First-principles data

According to SevenNet-0 (machine-learned potential), Rb3LaCl6 (No. 12) has a bulk modulus of 15 GPa.
At the r2SCAN+rVV10 level, KYPo2 (No. 166) shows a field gradient Vzz (Po) of -0.189 ×10²¹ V/m² and a field gradient's asymmetry (Po) of 0.00.
According to r2SCAN+rVV10, cubic TiRu(100) grown on cubic LuS(100) has a work of separation of 2.76 J/m², a shortest distance across of 2.36 Å and a contact potential of 1.56 eV.
At the r2SCAN level, Ba2Pd5Ga3 (No. 72) shows a states at the Fermi level per eV per atom of its element (Ba 5d) of 0.37, a states at the Fermi level per eV per atom of its element (Pd 4d) of 0.19, a states at the Fermi level per eV per atom of its element (Ga 4s) of 0.056 and a states at the Fermi level per eV per atom of its element (Ga 4p) of 0.47.
According to r2SCAN0, Mg3VO4 (No. 13) has a calculated band gap of 4.72 eV.
At the HSE06 level, Fr2RbNbTe4 (No. 121) shows a calculated least direct gap of 1.88 eV, a calculated band gap with spin-orbit coupling of 1.72 eV and a calculated least direct gap with spin-orbit coupling of 1.72 eV.
According to r2SCAN+rVV10, C5H6Br2N2 (No. 64) has a distance to the next valence band of 0.00 eV.
According to HSE06, Cs2CuPuBr6 (No. 12) has a calculated band gap of 3.04 eV.
At the PET-OMAD-S (machine-learned potential) level, Ti5V3N2 (No. 139) shows a bulk modulus of 189 GPa.
At the r2SCAN shifted to the HSE06 gap level, Li3NdHo2Se6 (C2/m) shows a refractive index at 589 nm (perpendicular to the ab plane) of 2.55, a refractive index at 589 nm (along a) of 2.70 and a refractive index at 589 nm (along b) of 2.70.
At the HSE06+SOC level, n-type conduction in Bi(SO3)F (No. 11) shows a highest power factor over relaxation time (300 K) of 8.4 ×10¹⁰ W/(m K² s), a highest power factor over relaxation time (600 K) of 24 ×10¹⁰ W/(m K² s) and a highest power factor over relaxation time (900 K) of 41 ×10¹⁰ W/(m K² s).
According to HSE03, Y3PtNi2 (No. 123) has a volume of 20.0 Å³ per atom.
According to r2SCAN, Mg3Au4Al7 (C2/m) has an interband ε2 (3 eV) of 13 and an interband ε2 (5 eV) of 3.5.
At the r2SCAN+U level, MgFe2(PO4)2(OH)2·8H2O (P-1) shows an elastic constant (C11) of 129 GPa, an elastic constant (C12) of 29.9 GPa, an elastic constant (C13) of 41.1 GPa, an elastic constant (C22) of 104 GPa, an elastic constant (C23) of 20.2 GPa and an elastic constant (C33) of 91.7 GPa.
According to r2SCAN, Pd8PtAs2 (C2/m) has a states at the Fermi level of 0.59 per eV per atom.
At the HSE06 level, Cs2Li2P2Se6 (C2/m) shows a calculated least direct gap of 2.45 eV and a calculated band gap with spin-orbit coupling of 2.40 eV.
According to r2SCAN, the (20-1) surface plane of MnNb2Se4 (No. 12) (top layer Se, then Se and Nb) has a surface energy of 0.30 J/m².
According to r2SCAN+rVV10, ZnGe2P2 (No. 22) has a net moment of 0.00 μB per atom.
According to r2SCAN+rVV10, carbon-hydrogen glass (92 at.% C and 8 at.% H, mass density 2.359 g cm⁻³) (remark: a learned potential made the glass; this method failed its lab check; its conductivities tend to be low) has a Allen-Feldman thermal conductivity at 300 K of 1.78 W/(m K) and a thermal diffusivity at 300 K of 0.973 mm²/s.
At the r2SCAN+rVV10 level, monolayer ZrS2 on 1T-TaSe2 shows a unrelaxed work of separation of 0.251 J/m², a spacing of 3.335 Å and a work function of the contact of 4.824 eV.
At the r2SCAN+rVV10 level, Cu2Al2Te3S (C2) shows a net moment of 0.00 μB per atom.
According to r2SCAN, Mg2In (P-1) has a reflectance (450 nm) of 85 %, a reflectance (550 nm) of 87 %, a reflectance (633 nm) of 86 % and a reflectance (650 nm) of 86 %.
At the r2SCAN level, NdBi2O4Br (No. 123) shows a mean electron mass of 0.28 electron masses.
At the r2SCAN level, La2Mn2C3 (C2/m) shows a mean spins with what they induce (Mn) of 1.6 μB.
At the r2SCAN level, NbAuBi (No. 139) shows a bulk modulus of 86 GPa.
At the HSEsol level, lutetium sesquisulfide (No. 62) (+2% uniaxial strain along [001]) shows a calculated band gap of 1.47 eV. When unstrained Lu2S3 (R-3c) is measured, the band gap is 3.2 eV.
According to PBEsol, a (111) slab of Cs2MnBr6 (about 12 Å thick (on the ordered crystal's own axes)) has an ionization potential of 5.91 eV.
According to r2SCAN, Ba2Sr3Ga5Sn (No. 187) (remark: metallic, and in good metals electrons carry most of the heat) has a bulk over shear modulus of 1.53, a longitudinal sound speed of 3.64 km/s, a transverse sound speed of 2.15 km/s, a mean sound speed of 2.39 km/s, a Debye temperature of 231 K and a minimum lattice thermal conductivity of 0.47 W/(m K).
At the r2SCAN+rVV10 level, In4P2AsSb (No. 121) shows a mean electron mass of 0.03 electron masses.
According to r2SCAN, Cu4ZnAl (No. 129) has a net moment of 0.00 μB per atom.
According to r2SCAN, NbV6Ru5 (No. 65) has a field gradient Vzz (Nb) of 0.87 ×10²¹ V/m², a field gradient's asymmetry (Nb) of 0.32, a quadrupole coupling size (Nb) of 6.73 MHz and a highest NQR line (Nb) of 1.11 MHz.
According to r2SCAN, LaAlTeO6 (No. 163) has a nearest neighbours (Al–O) of 1.91 Å, a nearest neighbours (Te–O) of 1.92 Å and a nearest neighbours (La–O) of 2.46 Å.